Computed values

Experimentally, GdPd3 (Pm-3m) has a = 4.085 Å (304 K, X-ray diffraction). At the rev-vdW-DF2 level, GdPd3 (Pm-3m) shows a lattice constant a of 4.113 Å.
At the DFT (PBEsol) level, Ra2 Se3 Sr1 (#71) shows a lattice constant a of 4.623 Å, a b-axis lattice constant of 6.603 Å, a cell parameter along the c axis of 13.97 Å, a density ρ of 6.049 g/cm^3, a mean NN distance of 3.225 Å and a mean interatomic distance between selenium and its 6 nearest neighbouring atoms of 3.290 Å.
At the HSE06 hybrid DFT level, Ca1 Mg3 O4 (#47) shows a lattice constant a of 3.066 Å, a b-axis lattice constant of 4.422 Å and a cell parameter along the c axis of 6.193 Å.
Experiment gives Mg3Sb2 (P-3m1) a = 4.568, c = 7.229 Å (α). According to BLYP, trigonal Mg3Sb2 has a lattice constant a of 4.646 Å and a cell parameter along the c axis of 7.430 Å.
Experiment gives unstrained Ba1 Cr1 F6 (R-3m) a = 7.328, c = 7.137 Å (diffraction). At the r2SCAN meta-GGA level, Ba1 Cr1 F6 (#166) (under biaxial strain of -0.5% in the (0001) plane) shows a lattice constant a of 7.317 Å, a cell parameter along the c axis of 7.121 Å, a density ρ of 4.576 g/cm^3, a mean NN distance of 1.942 Å, a shortest Cr–X distance (X in the first shell) of 1.825 Å and a d_max from Cr to its first coordination shell of 1.825 Å.
At the r2SCAN meta-GGA level, Ag1 Co2 Ni5 (#3) (under biaxial strain of -0.75% in the (001) plane) shows a lattice constant a of 4.269 Å, a b-axis lattice constant of 5.118 Å, a cell parameter along the c axis of 4.342 Å, a density ρ of 9.518 g/cm^3, a mean NN distance of 2.443 Å and a shortest Ag–X distance (X in the first shell) of 2.528 Å.
According to HSE06 hybrid DFT, MgPbS2 (C2/m) has a lattice constant a of 17.40 Å, a b-axis lattice constant of 3.881 Å, a cell parameter along the c axis of 8.012 Å, a density ρ of 5.570 g/cm^3, a mean NN distance of 2.675 Å and an angle between the a and c axes of the conventional cell of 102.2 deg.
At the r2SCAN meta-GGA level, Bi1 In1 Na2 Se4 (#10) shows a lattice constant a of 7.121 Å, a b-axis lattice constant of 4.097 Å, a cell parameter along the c axis of 7.400 Å, a density ρ of 5.565 g/cm^3, a mean NN distance of 2.879 Å and an angle between the a and c axes of the conventional cell of 108.6 deg.
According to r2SCAN meta-GGA, Ba3 Ga4 Ge2 (#12) (under biaxial strain of +0.75% in the (001) plane) has a lattice constant a of 12.81 Å, a b-axis lattice constant of 4.404 Å, a cell parameter along the c axis of 9.074 Å, a density ρ of 5.427 g/cm^3, a mean NN distance of 2.853 Å and an εzz (z normal to the (001) plane) of -0.367 %.
Experiment gives YCrO4 (I41/amd) a = 7.112, c = 6.251 Å (diffraction). According to optB86b-vdW, YCrO4 (I41/amd) has a lattice constant a of 7.115 Å and a cell parameter along the c axis of 6.248 Å.
According to r2SCAN+rVV10, Ge2 Te3 (#162) has a lattice constant a of 6.940 Å, a cell parameter along the c axis of 7.064 Å, a density ρ of 5.951 g/cm^3, a mean NN distance of 2.614 Å and a mean interatomic distance between germanium and its 4 nearest neighbouring atoms of 2.733 Å.
At the r2SCAN meta-GGA level, LaAg3Al2 (Cmmm) (remark: doubtful: the k-mesh, or the interpolation on it, may be too coarse) shows a lattice constant a of 5.500 Å and a b-axis lattice constant of 9.775 Å.
According to r2SCAN meta-GGA, S1 Zr2 (#194) (under 5 GPa) has a lattice constant a of 3.397 Å, a cell parameter along the c axis of 11.82 Å, a density ρ of 6.032 g/cm^3, a mean NN distance of 2.624 Å, a shortest S–X distance (X in the first shell) of 2.624 Å and a d_max from S to its first coordination shell of 2.624 Å.
In experiments on ZnAs2 (P21/c), a = 9.287, b = 7.691, c = 8.01 Å (X-ray diffraction, on the paper's own axes). At the DFT (PBE) level, ZnAs2 (P21/c) shows a lattice constant a of 9.378 Å, a b-axis lattice constant of 7.803 Å, a cell parameter along the c axis of 8.148 Å and a β of 102.57 deg.
According to r2SCAN meta-GGA, Co1 Rh1 Sc1 Si2 (#119) has a lattice constant a of 3.861 Å, a cell parameter along the c axis of 9.707 Å, a density ρ of 6.034 g/cm^3 and a mean NN distance of 2.435 Å.
According to r2SCAN meta-GGA, Cd3 Se2 Te2 Zn1 (#156) has a lattice constant a of 4.403 Å, a cell parameter along the c axis of 14.46 Å, a density ρ of 5.582 g/cm^3 and a mean NN distance of 2.660 Å.
At the HSE06 hybrid DFT level, Be2 S1 Se1 (#122) shows a lattice constant a of 4.997 Å, a cell parameter along the c axis of 9.987 Å, a density ρ of 3.438 g/cm^3, a mean NN distance of 2.138 Å, a shortest S–X distance (X in the first shell) of 2.112 Å and a d_max from S to its first coordination shell of 2.112 Å.
At the r2SCAN meta-GGA level, Mo6 W1 (#12) (under biaxial strain of +0.8% in the (001) plane) shows a lattice constant a of 18.28 Å, a b-axis lattice constant of 4.499 Å, a cell parameter along the c axis of 2.716 Å, a density ρ of 11.35 g/cm^3, a mean NN distance of 2.716 Å and a shortest W–X distance (X in the first shell) of 2.716 Å.
At the r2SCAN meta-GGA level, B2 N1 P1 (#115) (under biaxial strain of -2% in the (001) plane) shows a lattice constant a of 2.844 Å, a cell parameter along the c axis of 4.171 Å, a density ρ of 3.278 g/cm^3, a mean NN distance of 1.717 Å, a shortest N–X distance (X in the first shell) of 1.664 Å and a d_max from N to its first coordination shell of 1.664 Å.
At the r2SCAN meta-GGA level, Sb substituting for Se (site 4 of 7) in K2Bi8Se13 (P-1) (1 in 26) shows a lattice constant a of 4.204 Å, a b-axis lattice constant of 12.21 Å, a cell parameter along the c axis of 13.97 Å, an avg. dopant–NN distance (3 neighbors) of 3.023 Å and a lattice volume change on a per-atom basis of 0.182 %.
When GdRh2 (Fd-3m) is measured, a = 7.525 Å (MgCu2 type). At the rev-vdW-DF2 level, cubic Laves phase GdRh2 shows a lattice constant a of 7.520 Å.
At the r2SCAN meta-GGA level, the point defect Ta(Sc) (3-fold site) in P3 Sc4 Te1 (#194) (12.5% Ta doping) shows a lattice constant a of 3.809 Å, a cell parameter along the c axis of 25.25 Å, an avg. dopant–NN distance (3 neighbors) of 2.499 Å and a lattice volume change on a per-atom basis of -2.178 %.
At the r2SCAN meta-GGA level, C4 Mo1 Ti2 V1 (#160) shows a lattice constant a of 3.028 Å, a cell parameter along the c axis of 29.78 Å, a density ρ of 6.123 g/cm^3, a mean NN distance of 2.134 Å and a smallest interatomic separation of 2.097 Å.
At the rVV10 level, S1 Sb1 (#164) shows a lattice constant a of 4.051 Å, a cell parameter along the c axis of 22.34 Å, a density ρ of 4.828 g/cm^3, a mean NN distance of 2.791 Å and a min. NN distance for Sb of 2.719 Å.